DFT results

Q: What does PBE give for hafnon (HfSiO₄) (+3.6% uniaxial strain along [100])?
A: The calculated Eg^dir is 5.403 eV.

Q: What does vdW-DF2 give for Ca6P3Br2Cl (space group P31m)?
A: The calculated Eg^dir is 2.154 eV.

Task: estimate the PBE result for Sr₂OI₂ (space group Ibam) (-0.5% biaxial strain in the (100) plane).
Answer: calculated Eg^dir 3.306 eV

Task: estimate the PBE result for half-Heusler ZrNiGe (space group F-43m).
Answer: calculated Eg^dir 1.031 eV

Task: estimate the WC result for ZnO (space group F-43m).
Answer: calculated Eg^dir 0.596 eV
When it is measured, the band gap is 3.27 eV (zinc blende).

Q: What does GW (G0W0@PBEsol) give for ordered AlP₀.₅As₀.₅ (space group P4̄m2)?
A: The calculated Eg^dir is 2.094 eV.

Q: What does GW (G0W0@PBEsol) give for Be₂CaP₂ (space group P3̄m1)?
A: The calculated Eg^dir is 2.498 eV.

Task: estimate the PBE0@PBE result for ordered Mg₀.₅Zn₀.₅O (space group R3̄m).
Answer: calculated Eg^dir 5.568 eV
Measurements on Mg0.5Zn0.5O (alloy, P63mc) find a band gap of 4.5 eV (film).

Q: What does PBEsol give for Y2O3 (space group P42/mcm)?
A: The calculated Eg^dir is 0.523 eV.
As measured, Y2O3 (Ia-3) has a band gap of 5.6 eV (approximate).

Task: estimate the AM05 result for AlKRb₂F₆ (space group Fm3̄m).
Answer: calculated Eg^dir 6.815 eV

Q: What does HSE06@PBE give for ZrGe₃O₈ (space group C222)?
A: The calculated Eg^dir is 3.943 eV.

Q: What does HSE06 give for Al₃BN₂P₂ (space group P4̄m2) (+2.4% uniaxial strain along [001], other dimensions held)?
A: The calculated Eg^dir is 1.134 eV.

Task: estimate the PBEsol result for AgRbO (space group I4/mmm) (-1% biaxial strain in the (100) plane).
Answer: calculated Eg^dir 1.496 eV

Q: What does PBE+D3(BJ) give for AlGaInP₃ (space group Imm2) (+3% biaxial strain in the (001) plane)?
A: The calculated Eg^dir is 1.179 eV.

Q: What does PBEsol give for ScAgO₂ (space group P6₃/mmc) (on the lattice of AgGaO2)?
A: The calculated Eg^dir is 2.499 eV.

Task: estimate the HSE06 result for BaSnZrTiO6 (space group F-43m).
Answer: calculated Eg^dir 3.770 eV

Task: estimate the HSE06@PBE result for GaBPSb (space group P3m1) (at 1.5 GPa).
Answer: calculated Eg^dir 1.603 eV

Q: What does LDA give for GaP (+2.4% biaxial strain in the (001) plane)?
A: The calculated Eg^dir is 1.287 eV.
In the lab, unstrained GaP (F-43m) shows a smallest direct gap of 2.76 eV (300 K).

Task: estimate the PBE result for a BNbO₄(110) slab (space group I4₁/amd) (6.6 Å film).
Answer: calculated Eg^dir 2.794 eV

Q: What does GW (G0W0@PBEsol) give for β-Li₃Sb (+1.6% uniaxial strain along [110], other dimensions held)?
A: The calculated Eg^dir is 3.042 eV.
When Li3Sb (Fm-3m) is measured, the smallest direct gap is 3.1 eV (film, optical).

Task: estimate the HSE06 result for InBNP (space group P3m1).
Answer: calculated Eg^dir 0.698 eV

Task: estimate the HSE06@PBE result for AlAs (-1% uniaxial strain along [111]).
Answer: calculated Eg^dir 2.745 eV
In the lab, unstrained AlAs (zincblende, F-43m) shows a smallest direct gap of 3.0 eV.

Task: estimate the HSE06@PBE result for In₂ZnSe₄ (space group I4̄).
Answer: calculated Eg^dir 1.784 eV
When In2ZnSe4 (I-4) is measured, the smallest direct gap is 1.82 eV (thiogallate, 300 K, optical).

Q: What does GW (G0W0@LDA) give for zinc-blende AlP (space group F4̄3m) (-1.6% biaxial strain in the (110) plane)?
A: The calculated Eg^dir is 4.019 eV.
Experiment gives unstrained AlP (zincblende, F-43m) a smallest direct gap of 3.63 eV (at zone centre, extrapolated to 0 K).

Q: What does PBE give for defect chalcopyrite HgIn2Te4 (space group I-4)?
A: The calculated Eg^dir is 0.502 eV.
In the lab, it shows a band gap of 0.86 eV (defect chalcopyrite, 298 K, structure assignment uncertain).

Q: What does PBE0@PBE give for B2NP (space group P-4m2) (-1.5% biaxial strain in the (001) plane, other dimensions held)?
A: The calculated Eg^dir is 2.748 eV.

Task: estimate the PBE0 result for zinc-blende HgSe (space group F-43m) (at 4 GPa) (remark: doubtful: the k-mesh, or the interpolation on it, may be too coarse).
Answer: calculated Eg^dir 0.550 eV
Experimentally, HgSe (F-43m) at ambient pressure has a band gap of 0.0 eV (zero-gap material).

Q: What does GW (G0W0@PBE) give for Ga₂O₃ (space group R3m)?
A: The calculated Eg^dir is 3.539 eV.
In the lab, Ga2O3 (β, C2/m) shows a smallest direct gap of 4.9 eV (ARPES).

Q: What does HSE06 give for ordered Sn₀.₂₅Si₀.₇₅O₂ (space group C2) (on the lattice of GeSi3O8)?
A: The calculated Eg^dir is 5.394 eV.

Task: estimate the HSE06@PBE result for SnZnO₂ (space group P4mm).
Answer: calculated Eg^dir 2.634 eV

Q: What does PBE0 give for KCl?
A: The calculated Eg^dir is 7.348 eV.
As measured, it has a band gap of 8.7 eV (rock salt, mostly low-temperature values).

Q: What does HSE06@PBE give for MgZn2Te3 (space group I-4m2)?
A: The calculated Eg^dir is 2.375 eV.